Calculated properties

RbCuFe(PO4)2 in P21/c / r2SCAN+U shifted to the HSE06 gap / n(589 nm) at 8° from the a axis: 1.71 / refractive index for 589 nm light polarised parallel to the b-axis: 1.77 / refractive index at 589 nm approximately along c*: 1.81
Cd5SSeTe3 in R3m, +3% biaxial strain in the (0001) plane / HSE06 hybrid DFT / average volume per atom: 33.1 Å³ per atom
Zr2S3Se in C2/m, sheet, 2 layers / HSE03 / surface ionization potential: 6.56 eV; vs lab value: ZrS1.5Se0.5 (alloy, P-3m1): surface ionisation energy = 6.74 eV ((001) face, photoemission threshold)
MnCuAuGa in F4̄3m / r2SCAN meta-GGA / calculated band-gap energy: 0.00 eV
Ba₈PtSi₂O₁₄ in C2/m / r2SCAN meta-GGA / elastic constant C44: 22.5 GPa / elastic constant C55: 41.3 GPa / elastic constant C66: 44.3 GPa / elastic constant C15: 14.0 GPa / elastic constant C25: 6.6 GPa / elastic constant C35: 4.6 GPa
CaB₂S₄ in Cccm / r2SCAN meta-GGA (remark: without LO-TO splitting) / top zone-centre optical mode: 800 cm⁻¹
AcInF₆ in Fm3̄m / r2SCAN meta-GGA / dNN(In–F): 2.08 angstrom / dNN(Ac–F): 2.42 angstrom
rock-salt CaPo, Hᵢ / r2SCAN, against HSE06's band edges / donor ionisation energy (EC − ED): 1.27 eV / defect acceptor level above the valence band edge: 0.85 eV / depth ΔE of the deepest defect level from the closer of Ec and Ev: 0.85 eV / H⁺ interstitial formation energy at the valence band edge: 1.35 eV